DFT results

La5NSe4 (I4/mmm, no. 139); r²SCAN+rVV10; optical dielectric constant (real part, 633 nm) -0.42; Im(ε) at 633 nm 1.9
Sc2MgGeO6 (R3, no. 146); r²SCAN+D3(BJ)-ATM; direction-averaged optical dielectric constant 3.983; static refractive index n(0) averaged over directions 1.996; signed birefringence (n_ε − n_ω) -0.051
Ag2GeS3 (Imm2, no. 44); DFT-HSE06; theoretical VBM–CBM gap 0.83 eV [expt.: Ag2GeS3 (Cmc21): band gap 1.98 eV (optical absorption edge)]
Pm-3m LaCd(110) on P-31m CdAs2O6(10-11); r²SCAN+rVV10; minimum distance across the interface d_min 2.16 angstrom; interfacial dipole -2.06 eV
CaLaY2S4 (P2/m); DFT-r2SCAN; average net Bader charge per Ca atom 1.44 e; average net Bader charge per La atom 1.53 e; average net Bader charge per Y atom 1.79 e; average net Bader charge per S atom -1.64 e
melt-quenched amorphous zirconium aluminum hafnium yttrium oxynitride (Al/(Zr+Al+Hf+Y) = 0.31, Hf/(Zr+Al+Hf+Y) = 0.11, Y/(Zr+Al+Hf+Y) = 0.11, N/(N+O) = 0.12); r²SCAN+rVV10 (remark: a learned potential made the glass); mass density ρ_m 5.42 g/cc
ordered Hf0.5Ti1.5Rh (P4mm, no. 99); DFT-r2SCAN; optical dielectric constant (real part, 633 nm) 3.6; Im(ε) at 633 nm 33
CuAuK2S2 (C2/m, no. 12); r²SCAN+D3(BJ); min. optical phonon freq. at Γ (imag. as negative) 40.88 cm-1; direction-averaged optical dielectric constant 4.699; static refractive index n(0) averaged over directions 2.168
Ti2O3 (C2/m, no. 12); r²SCAN+U shifted to the HSE06 gap; RI (long-wavelength limit) 2.54; high-frequency dielectric constant 6.45; 589 nm refractive index 2.93; zero-frequency electronic birefringence Δn(0) 0.208; birefringence value (Δn) at λ = 589 nm 0.278; direct absorption onset at α = 1 μm⁻¹ 2.13 eV [expt.: Ti2O3 (R-3c): electronic permittivity 31.2 (in the basal plane, IR reflectance oscillator fit)]
MoNbZrS5 (P1, no. 1); r²SCAN+rVV10; theoretical VBM–CBM gap 0.31 eV
V2SrBaO6 (Cmc21, no. 36); r²SCAN+U; mean atomic volume 12.7 A^3/atom
β-Si3N4, Zn at an interstitial site; the study of a defect (r²SCAN, against HSE06's band edges); formation energy of the defect with the Fermi level at mid-gap, under growth conditions that favour it 4.07 eV; interstitial E_f at E_F = E_g/2 (elemental chemical potential) 4.07 eV
Mn3Ge (P63/mmc, no. 194); DFT-PBEsol; cell parameter a 5.084 angstrom; c 4.107 angstrom; crystallographic density D_x 8.577 g/cc; average distance from each atom to its closest neighbor 2.478 angstrom; minimum nearest-neighbour distance 2.457 angstrom [expt.: a = 5.347 Å (D0_19, composition Mn3.4Ge)]
SnMg2GeP4 (I-4, no. 82), p-type transport; r²SCAN with spin–orbit coupling; Seebeck coefficient at 600 K and a carrier concentration of 1e+18 cm⁻³ 659 uV/K; Seebeck coefficient at 600 K and a carrier concentration of 1e+19 cm⁻³ 462 uV/K; Seebeck coefficient at 600 K and a carrier concentration of 1e+20 cm⁻³ 275 uV/K; Seebeck coefficient at 600 K and a carrier concentration of 1e+21 cm⁻³ 121 uV/K
InTi3N (Pmmm, no. 47), lattice fixed to that of Zr3InN; DFT-PBEsol; density of states within about 0.2 eV of the Fermi energy 0.857 states/eV per atom; unscreened plasma energy averaged over polarisation directions 2.588 eV; orientation-averaged ρλ product 18.52 10⁻¹⁶ Ω m²
Sr2Zn7Ga (P-4m2); DFT-r2SCAN; bulk modulus K 57 GPa
Nb3PdAg (I4mm); DFT-r2SCAN; unscreened Drude plasma frequency ħω_p 4.26 eV; smallest eigenvalue of the unscreened plasma frequency tensor 3.41 eV; lowest plasmon excitation energy 11.60 eV; total solar absorptance of an opaque surface 38 %; daylight transmittance of a 10 nm film 15 %; hyperbolic bandwidth 0.00 eV
Cs2Ho2PaS6 (C2/m); r²SCAN+rVV10; energy separation to the next valence band of the same spin 2.30 eV; energy distance to the opposite-spin VBM 2.30 eV
VSb3Te8 (R-3m, no. 166); vdW-DF2; density of states within about 0.4 eV of the Fermi energy 0.842 states/eV per atom; spin polarization P close to the Fermi level 9.26 %; largest local spin magnetic moment μ_spin 1.413 μ_B
TaFeCSe2 (P3m1, no. 156); HSE06+D3(BJ); min. optical phonon freq. at Γ (imag. as negative) 110.0 cm-1
CaIrZn2 (Cmcm), (100) surface, ending in CaIrZn2 over CaIrZn2; DFT-r2SCAN; work function Φ 3.63 eV
RhV (P2/m, no. 10); DFT-HSE06 (remark: without LO-TO splitting); highest phonon wavenumber at q = 0 (without LO–TO splitting) 304 cm-1
KAgHfF6 (P312); DFT-r2SCAN; principal EFG component V_zz at the Hf site 6.41 ×10²¹ V/m²; Hf quadrupolar asymmetry parameter η_Q 0.00; absolute value of eQV_zz/h at the hafnium nucleus 523 MHz; highest pure quadrupole resonance frequency of hafnium 112 MHz; principal EFG component V_zz at the F site -2.79 ×10²¹ V/m²; F quadrupolar asymmetry parameter η_Q 0.76
LiSrGaN2 (C2/m); DFT-r2SCAN; max. polar LO freq. 737 cm-1